[HSE06] LuGaO3 (space group R3c): calculated min. direct gap = 5.36 eV, density ρ = 8.67 g cm⁻³ [measured: LuGaO3 (phase not stated): density 8.8 g/cm³]
[r2SCAN+rVV10] CsRbPa2S6 (cesium rubidium protactinium sulfide) (space group P21/m, no. 11): calculated E_gap = 1.87 eV
[r2SCAN+D4] AlSi3C3N (space group C2221): effective mass of electrons = 0.32 m₀
[HSE06] BaTiS3 (space group Cmc21): calculated min. direct gap = 0.78 eV [measured: BaTiS3 (hexagonal, P63cm): band gap 0.3 eV (approximate value)]
[PBEsol] Tl (space group P63/mmc): mean atomic volume = 28.7 Å3/atom [measured: volume 28.04 Å³/atom (5 K, diffraction)]
[r²SCAN] PdAsS (space group P213, no. 198): width of the photon-energy range with indefinite permittivity = 0.00 eV, chroma in the L*a*b* color space = 10, L* colour parameter = 69, a* = 8, b* value = -6, smallest eigenvalue of the plasma frequency tensor = 2.93 eV
[PET-OMat-S (machine-learned potential)] Ti3NbN4 (titanium niobium nitride) (space group Pm-3m, no. 221): longitudinal acoustic velocity (polycrystalline average) = 8.768 km/s, speed of sound (shear waves, polycrystal) = 4.926 km/s, θD from elastic constants = 756.7 K
[r2SCAN+U] V2O3F (space group Amm2): density ρ = 4.51 g cm⁻³, energy relative to competing phases = 7 meV/atom, density of states at the Fermi level = 0.11 per eV per atom [measured: V2O3F (rutile, P42/mnm): density 4.57 g/cm³ (X-ray density, X-ray cell)]
[r²SCAN] Ti6Co8Ni8Si7 (titanium cobalt nickel silicide) (space group Fm-3m, no. 225): density ρ = 6.98 g cm⁻³, energy relative to competing phases = 61 meV/atom, atomisation energy per atom = 5.29 eV atom⁻¹, density of states at the Fermi level = 0.89 per eV per atom
[r2SCAN+rVV10] CaMgSiO4·H2O (space group Cc): magnetization M = 0.00 μB per atom
[r2SCAN with independent particles and HSE06's gap] ThTiO4 (thorium titanium oxide) (space group I41/amd, no. 141), gap: HSE06, wavelength: 589, thickness: 500: polarization-dependent absorption edge shift = 0.11 eV, optical absorption coefficient α at 589 nm = 0.00 per μm, photovoltaic efficiency limit for an absorber thickness of 500 nm = 0.0 %, ion-clamped dielectric constant within the independent-particle approximation (IPA) = 3.94, Abbe's number = 37.1
[MACE-MPA-0 (machine-learned potential)] PdFe intermetallic (space group Pm-3m, no. 221), pressure: 7.5 GPa: mean atomic volume = 13.7 Å3/atom
[r²SCAN] ZnCl2 (space group R-3m): mean atomic volume = 22.2 Å3/atom [measured: ZnCl2 (P21/c): volume 25.10 Å³/atom (diffraction)]
[r²SCAN] CoZnGe (cobalt zinc germanide) (space group Imm2, no. 44): largest atom-resolved magnetic moment = 0.49 μ_B, magnetisation μ0M = 0.05 T, absolute value of the spin polarization at EF = 14 %
[r2SCAN+U] SrFe2O4 (strontium iron oxide) (space group R32, no. 155): mean atomic volume = 20.5 Å3/atom [measured: SrFe2O4 (P21/c): volume 14.32 Å³/atom (diffraction)]
[r2SCAN] 10^20.5 cm⁻³ Al-doped 4H-SiC from growth at 2200 °C and anion share 1: log₁₀ of the hole density in cm⁻³ = 20.50, base-10 logarithm of the equilibrium solubility in cm⁻³ = 20.65, dopant supersaturation = -0.153 eV
[r²SCAN] TiRh2 intermetallic (space group Pnma, no. 62): density ρ = 9.86 g cm⁻³, energy relative to competing phases = -3 meV/atom, atomisation energy per atom = 5.97 eV atom⁻¹, density of states at the Fermi level = 0.46 per eV per atom
[HSE06] LiBiS2 (lithium bismuth sulfide) (space group I41/amd, no. 141): calculated min. direct gap = 1.19 eV
[PBE] CuAu-ordered GaAlN2, uniaxially strained by +1.5% along [001]: lowest ω_opt(Γ) (< 0 if imaginary) = 246.4 cm-1, mean electronic dielectric constant ε∞ = 5.244, direction-averaged n(0) = 2.290, birefringence (ne − no) = -0.002 [measured: Al0.5Ga0.5N (alloy, P63mc): electronic permittivity 4.4 (film, in the basal plane, infrared ellipsometry)]
[PBE] NaGeN (space group P63mc, no. 186): density ρ = 4.14 g cm⁻³, energy relative to competing phases = 30 meV/atom, atomisation energy per atom = 3.49 eV atom⁻¹
[r²SCAN] TiNbN2 (space group P-3m1): DOS within ~0.2 eV of EF = 0.350 states/eV per atom, polycrystalline shear modulus in the Voigt-Reuss-Hill approximation = 166.5 GPa, Young's modulus (Voigt–Reuss–Hill average) = 423.8 GPa, stiffness matrix element C11 = 590.0 GPa, stiffness matrix element C12 = 192.2 GPa, stiffness matrix element C13 = 143.1 GPa
[HSE06] half-Heusler LiAlSi, biaxially strained by +2% in the (110) plane, cell otherwise fixed: calculated direct band gap = 2.080 eV
[LDA] Cd2GeSiO6 (space group R3): effective mass of electrons = 0.23 m₀
[r2SCAN+D4] Si3H3OBr7·H2O (space group P1, no. 1), non-spin-polarized: density ρ = 2.79 g cm⁻³
[PBE] Rb2SiS3 (space group C2/m, no. 12): E_form = -1.14 eV atom⁻¹
[PBEsol] MgNiAs (magnesium nickel arsenide) (space group F-43m, no. 216): stiffness matrix element C44 = 42.53 GPa, ν_VRH = 0.318, longitudinal acoustic velocity (polycrystalline average) = 5.335 km/s, speed of sound (shear waves, polycrystal) = 2.756 km/s, θD from elastic constants = 367.6 K
[LDA] CaMoS2Cl (space group I-4m2, no. 119): DOS within ~0.2 eV of EF = 0.566 states/eV per atom
[r2SCAN+rVV10] BaZnGe (space group P63/mmc): width of the photon-energy range with indefinite permittivity = 0.00 eV, chroma in the L*a*b* color space = 9, L* colour parameter = 69, a* = 7, b* value = 6, smallest eigenvalue of the plasma frequency tensor = 1.16 eV
[r²SCAN] Ba2SrPb2O7 (barium strontium lead oxide) (space group Cc, no. 9): density ρ = 7.44 g cm⁻³, energy relative to competing phases = 14 meV/atom, atomisation energy per atom = 4.71 eV atom⁻¹
[HSE06+D3] VOF3 (space group Imm2, no. 44): E_form = -2.65 eV atom⁻¹
[MACE-MPA-0+D3(BJ) (machine-learned potential)] Sb4AsTe4Br (space group Cm), sheet, 2 layers: cleaving energy = 0.43 J/m^2
[r2SCAN+rVV10] BiCuPd2O6 (bismuth copper palladium oxide) (space group Cmmm, no. 65): density ρ = 8.06 g cm⁻³, energy relative to competing phases = 90 meV/atom, atomisation energy per atom = 4.02 eV atom⁻¹, density of states at the Fermi level = 0.33 per eV per atom